{"formula": "monoclinic CaCl6KMn", "sg": "C2/c", "xc": "HSE", "largest absolute integrated magnetization in any Mn atomic sphere [μB]": 3.76}
{"formula": "monoclinic Cl6CrRbTl2", "sg": "P21/c", "xc": "HSE", "largest absolute integrated magnetization in any Cr atomic sphere [μB]": 2.77}
{"formula": "tetragonal CoK2NpO6", "sg": "I4/mmm", "xc": "HSE", "largest absolute integrated magnetization in any Co atomic sphere [μB]": 1.73}
{"formula": "Na2Ag2CuCl6", "sg": "C2/m", "xc": "HSE", "largest absolute integrated magnetization in any Cu atomic sphere [μB]": 0.68}
{"formula": "rhombohedral Cl6K2MnZn", "sg": "R-3", "xc": "HSE", "largest absolute integrated magnetization in any Mn atomic sphere [μB]": 4.49}
{"formula": "orthorhombic Ca2Fe7MnO24Sr6", "sg": "Cmm2", "xc": "HSE", "largest absolute integrated magnetization in any Fe atomic sphere [μB]": 3.60, "largest absolute integrated magnetization in any Mn atomic sphere [μB]": 2.85}
{"formula": "triclinic AuBr6CsCu", "sg": "P1", "xc": "HSE", "largest absolute integrated magnetization in any Cu atomic sphere [μB]": 0.56}
{"formula": "orthoferrite SmFeO3", "sg": "Pnma", "xc": "HSE", "remark": "4f moments left out", "largest absolute integrated magnetization in any Fe atomic sphere [μB]": 3.98, "experiment": "ordered moment 3.692 μB (single crystal, for Fe, single-crystal neutron diffraction at 300 K)"}
{"formula": "Rb6CeCl8", "sg": "Fm-3m", "xc": "HSE", "largest absolute integrated magnetization in any Ce atomic sphere [μB]": 1.35}
{"formula": "orthorhombic CuMg3S8Sn2", "sg": "Imm2", "xc": "HSE", "largest absolute integrated magnetization in any Cu atomic sphere [μB]": 0.49, "largest absolute integrated magnetization in any S atomic sphere [μB]": 0.12}
{"formula": "tetragonal Br5Cs2OU", "sg": "I4mm", "xc": "HSE", "largest absolute integrated magnetization in any U atomic sphere [μB]": 0.78}
{"formula": "triclinic F6MnV", "sg": "P-1", "xc": "HSE", "largest absolute integrated magnetization in any Mn atomic sphere [μB]": 4.23, "largest absolute integrated magnetization in any V atomic sphere [μB]": 0.81}
{"formula": "tetragonal F5K2Pd", "sg": "P4/mmm", "xc": "HSE", "largest absolute integrated magnetization in any Pd atomic sphere [μB]": 0.56}
{"formula": "rhombohedral Cl8Nb3", "sg": "R-3m", "xc": "HSE", "largest absolute integrated magnetization in any Nb atomic sphere [μB]": 0.17}
{"formula": "orthorhombic K3O7Si2V", "sg": "Cmcm", "xc": "HSE", "largest absolute integrated magnetization in any V atomic sphere [μB]": 1.57}
{"formula": "scacchite (MnCl2)", "sg": "R-3m", "xc": "HSE", "largest absolute integrated magnetization in any Mn atomic sphere [μB]": 4.51}
{"formula": "tetragonal Cs2I5OU", "sg": "I4mm", "xc": "HSE", "largest absolute integrated magnetization in any U atomic sphere [μB]": 0.79}
{"formula": "orthorhombic CuF6FrNi", "sg": "Imma", "xc": "HSE", "largest absolute integrated magnetization in any Ni atomic sphere [μB]": 1.68, "largest absolute integrated magnetization in any Cu atomic sphere [μB]": 1.26, "largest absolute integrated magnetization in any F atomic sphere [μB]": 0.18}
{"formula": "orthorhombic Br2ORu", "sg": "Immm", "xc": "HSE", "largest absolute integrated magnetization in any Ru atomic sphere [μB]": 0.80}
{"formula": "monoclinic LaMn5O13Sr4", "sg": "P2/m", "xc": "HSE", "largest absolute integrated magnetization in any Mn atomic sphere [μB]": 3.33}
{"formula": "rhombohedral Br6CeCsLi2", "sg": "R-3", "xc": "HSE", "largest absolute integrated magnetization in any Ce atomic sphere [μB]": 0.99}
{"formula": "orthorhombic Ba6Ir5O16", "sg": "Cmce", "xc": "HSE", "largest absolute integrated magnetization in any Ir atomic sphere [μB]": 0.43, "largest absolute integrated magnetization in any O atomic sphere [μB]": 0.14}
{"formula": "orthorhombic AgF5In", "sg": "Immm", "xc": "HSE", "largest absolute integrated magnetization in any Ag atomic sphere [μB]": 0.63}
{"formula": "monoclinic Br6I2K3U", "sg": "C2/m", "xc": "HSE", "largest absolute integrated magnetization in any U atomic sphere [μB]": 1.20}
{"formula": "monoclinic Br6CrGd", "sg": "C2", "xc": "HSE", "largest absolute integrated magnetization in any Gd atomic sphere [μB]": 6.98, "largest absolute integrated magnetization in any Cr atomic sphere [μB]": 2.93}
{"formula": "V3ICl7", "sg": "P3m1", "xc": "HSE", "largest absolute integrated magnetization in any V atomic sphere [μB]": 2.36}
{"formula": "monoclinic CuO8P2V", "sg": "P21/m", "xc": "HSE", "largest absolute integrated magnetization in any V atomic sphere [μB]": 0.82, "largest absolute integrated magnetization in any Cu atomic sphere [μB]": 0.77}
{"formula": "triclinic Ba3Cr2O7", "sg": "P-1", "xc": "HSE", "largest absolute integrated magnetization in any Cr atomic sphere [μB]": 1.69}
{"formula": "hexagonal Ba3FeIr2O9", "sg": "P63/mmc", "xc": "HSE", "largest absolute integrated magnetization in any Fe atomic sphere [μB]": 3.99, "largest absolute integrated magnetization in any Ir atomic sphere [μB]": 0.74, "largest absolute integrated magnetization in any O atomic sphere [μB]": 0.21}
{"formula": "orthorhombic La4Ni3O10", "sg": "Cmce", "xc": "HSE", "largest absolute integrated magnetization in any Ni atomic sphere [μB]": 1.44}
{"formula": "monoclinic MnN5Sr5", "sg": "C2/m", "xc": "HSE", "largest absolute integrated magnetization in any Mn atomic sphere [μB]": 0.95}
{"formula": "triclinic Fe2I8KPb", "sg": "P1", "xc": "HSE", "largest absolute integrated magnetization in any Fe atomic sphere [μB]": 3.87, "largest absolute integrated magnetization in any I atomic sphere [μB]": 0.14}